DFT results

crystal, space group, functional, result, experimental value
CdCu₂SiS₄, "Pmn2₁, no. 31", GW (G0W0@r2SCAN), Z(VBM) 0.72; QP renormalization factor Z_CBM 0.80, -
Ti4O7, P1, GW (G0W0@r2SCAN), Z(VBM) 0.60; QP renormalization factor Z_CBM 0.64, -
layered perovskite TiLaKO₄, -, GW (G0W0@r2SCAN), Z(VBM) 0.76; QP renormalization factor Z_CBM 0.76, -
Au₂BaS₂, "I4₁/amd, no. 141", GW (G0W0@r2SCAN), Z(VBM) 0.77; QP renormalization factor Z_CBM 0.81; calculated band gap including spin-orbit coupling 2.78 eV; calculated min. direct gap (incl. SOC) 2.81 eV, optical gap = 2.49 eV (at an unstated temperature)
Cd₃HgO₄, "Pmn2₁, no. 31", GW (G0W0@HSE06), Z(VBM) 0.72; QP renormalization factor Z_CBM 0.79, -
YPtSb, F-43m, GW (G0W0@r2SCAN), Z(VBM) 0.77; QP renormalization factor Z_CBM 0.77, -
PdRb₂C₂, "P3̄m1, no. 164", GW (G0W0@r2SCAN), Z(VBM) 0.71; QP renormalization factor Z_CBM 0.78, -
Cu2CoSiS4, I-42m, GW (G0W0@r2SCAN), Z(VBM) 0.69; QP renormalization factor Z_CBM 0.63, -